elemental nitrogen [#167] by HSE06 → calculated smallest direct gap 9.77 eV [experimental value: N2 (Pa-3): optical gap = 8.5 eV (film, 6 K, VUV absorption)]
C₃₀H₄₀CoN₆ [#2] by HSE06 → calculated smallest direct gap 3.83 eV
nickel(II) carbonate [#33] by HSE06 → calculated smallest direct gap 4.97 eV
TcNiBa₂O₆ [#166] by r²SCAN+U → calculated smallest direct gap 0.25 eV
Ga₂TlCsBr₈ [#148] by HSE06 → calculated smallest direct gap 4.54 eV, calculated fundamental gap including spin–orbit effects 4.26 eV, calculated minimum direct band gap with spin-orbit coupling 4.41 eV
B2 thallous chloride by PBE0 → calculated smallest direct gap 3.58 eV [experimental value: smallest direct gap = 3.42 eV]
Fe2O(SO4)2·7H2O [P-1] by r²SCAN+U+rVV10 → calculated smallest direct gap 2.85 eV
InBi₂O₄Br [#123] by HSE06 → calculated smallest direct gap 3.08 eV, calculated fundamental gap including spin–orbit effects 2.25 eV, calculated minimum direct band gap with spin-orbit coupling 2.83 eV
Ag₇PSe₆ [#198] by HSE06 → calculated smallest direct gap 1.36 eV, calculated fundamental gap including spin–orbit effects 1.30 eV
Al₅C₃N [#186] by HSE06 → calculated smallest direct gap 2.45 eV, calculated fundamental gap including spin–orbit effects 1.62 eV [experimental value: Al5C3N (alloy, P63/mmc): band gap = 2.2 eV]
LiCl·2H₂O [#14] by r²SCAN+rVV10 → calculated smallest direct gap 5.86 eV
TlPHS₃ [#12] by HSE06 → calculated smallest direct gap 3.25 eV, calculated fundamental gap including spin–orbit effects 3.02 eV, calculated minimum direct band gap with spin-orbit coupling 3.23 eV
CuSe3O9 [Cc] by r2SCAN → calculated smallest direct gap 1.54 eV
Mg₅O₆H₂ [#164] by HSE06 → calculated smallest direct gap 6.01 eV
Zr₂ON₂ [#1] by HSE06 → calculated smallest direct gap 2.95 eV, calculated fundamental gap including spin–orbit effects 2.91 eV
C₁₀H₁₆N₂O₈ [#2] by HSE06 → calculated smallest direct gap 4.43 eV, calculated fundamental gap including spin–orbit effects 4.43 eV
vanadium(IV) oxide [#44] by r²SCAN+U → calculated smallest direct gap 0.99 eV
InNaTe₂ [#140] by HSE06 → calculated smallest direct gap 1.53 eV, calculated fundamental gap including spin–orbit effects 1.23 eV
dysprosium gallium garnet (DGG) by HSE06 (remark: 4f levels left out) → calculated smallest direct gap 5.29 eV
H₆O₂HfF₆ [#15] by r²SCAN+rVV10 → calculated smallest direct gap 7.98 eV, calculated fundamental gap including spin–orbit effects 7.96 eV
Na₄SbI [#141] by r²SCAN+rVV10 → calculated smallest direct gap 1.32 eV, calculated fundamental gap including spin–orbit effects 1.14 eV
Ga₂SO₉TeH₂ [#11] by HSE06 → calculated smallest direct gap 6.08 eV, calculated fundamental gap including spin–orbit effects 5.94 eV, calculated minimum direct band gap with spin-orbit coupling 5.96 eV
PaAcSr₂P₄ [#10] by HSE06 → calculated smallest direct gap 0.91 eV, calculated fundamental gap including spin–orbit effects 0.71 eV, calculated minimum direct band gap with spin-orbit coupling 0.82 eV
CdCsAsS₃ [#14] by HSE06 → calculated smallest direct gap 3.63 eV, calculated fundamental gap including spin–orbit effects 3.52 eV